{"formula": "C13H20O7", "sg": "P2_1, no. 4", "xc": "r2SCAN+rVV10", "formation energy [eV per atom]": -0.4}
{"formula": "Ti2CrRh", "sg": "P4/mmm", "xc": "DFT (r2SCAN)", "formation energy [eV per atom]": -0.5}
{"formula": "scheelite ZrGeO4", "xc": "HSEsol", "formation energy [eV per atom]": -2.8}
{"formula": "Al2 Ir1 Ru2 Ti1", "sg": "Cmmm, no. 65", "xc": "LAK", "remark": "doubtful: it includes the strain energy of another functional's geometry", "formation energy [eV per atom]": -1.0}
{"formula": "Cu2 Te3", "sg": "R-3m, no. 166", "xc": "DFT (r2SCAN)", "remark": "doubtful: it includes the strain energy of another functional's geometry", "formation energy [eV per atom]": 0.0}
{"formula": "Al1 In1 O3", "sg": "Cmc2_1, no. 36", "xc": "DFT-LDA", "remark": "doubtful: it includes the strain energy of another functional's geometry", "formation energy [eV per atom]": -2.5}
{"formula": "S3 Ta1 Tl1", "sg": "Pnma, no. 62", "xc": "r2SCAN+D4", "formation energy [eV per atom]": -1.0}
{"formula": "Hf3Zr3ZnBi2", "sg": "P-62m", "xc": "DFT (r2SCAN)", "formation energy [eV per atom]": -0.4}
{"formula": "Ag3 Gd1 Te3", "sg": "R-3, no. 148", "xc": "r2SCAN+rVV10", "formation energy [eV per atom]": -0.6}
{"formula": "Mn1 O3 S1 Sr2", "sg": "P4/nmm, no. 129", "xc": "DFT (r2SCAN)", "formation energy [eV per atom]": -2.5}
{"formula": "MgTiN2", "sg": "R-3m", "xc": "r2SCANh", "formation energy [eV per atom]": -1.6}
{"formula": "cubic BaF2", "sg": "Fm-3m, no. 225", "xc": "RPA@r2SCAN", "formation energy [eV per atom]": -4.1, "experimental value": "formation enthalpy = -1207.1 kJ/mol, or -4.1703 eV/atom (298 K)"}
{"formula": "Ga1 N1 Zr6", "sg": "R-3, no. 148", "xc": "SCAN+rVV10", "remark": "doubtful: it includes the strain energy of another functional's geometry", "formation energy [eV per atom]": -0.7}
{"formula": "Pd1 Pt1 V6", "sg": "Pm-3, no. 200", "case": "superlattice with 1/1 periodicity", "xc": "PET-OMAD-S (machine-learned potential)", "formation energy [eV per atom]": -0.3}
{"formula": "orthorhombic K3SbS4", "xc": "BEEF-vdW", "formation energy [eV per atom]": -1.0}
{"formula": "Co2 Fe1 Ni1", "sg": "I-4m2, no. 119", "xc": "DFT (r2SCAN)", "formation energy [eV per atom]": 0.0}
{"formula": "Ce3EuO4Br4", "sg": "P4mm", "xc": "r2SCAN+rVV10", "formation energy [eV per atom]": -3.2}
{"formula": "Lu1 Nb1 O8 Zr2", "sg": "I-4, no. 82", "xc": "DFT (r2SCAN)", "formation energy [eV per atom]": -3.5}
{"formula": "Al2 Ga2 Se3 Te3", "sg": "Cm, no. 8", "xc": "vdW-DF-C09", "formation energy [eV per atom]": -0.5}
{"formula": "S2 Zn1", "sg": "Pa-3, no. 205", "xc": "DFT (PBE)", "formation energy [eV per atom]": -0.4}
{"formula": "Al3 As7 B2 In2", "sg": "R3m, no. 160", "xc": "PET-OMat-S+D3(BJ) (machine-learned potential)", "formation energy [eV per atom]": 0.0}
{"formula": "La4CuZnRh2O12", "sg": "P-1", "xc": "r2SCAN+U", "formation energy [eV per atom]": -2.5}
{"formula": "Ge1 S2", "sg": "P2_1, no. 4", "xc": "PET-MAD-S 1.6 (machine-learned potential)", "formation energy [eV per atom]": -0.3, "experimental value": "Ge1 S2 (P21/c): formation enthalpy = -125 kJ/mol (at 298 K, by fluorine bomb calorimetry)"}
{"formula": "Fe1 Gd1 Sb3", "sg": "Pbcm, no. 57", "xc": "DFT (r2SCAN)", "formation energy [eV per atom]": -0.5}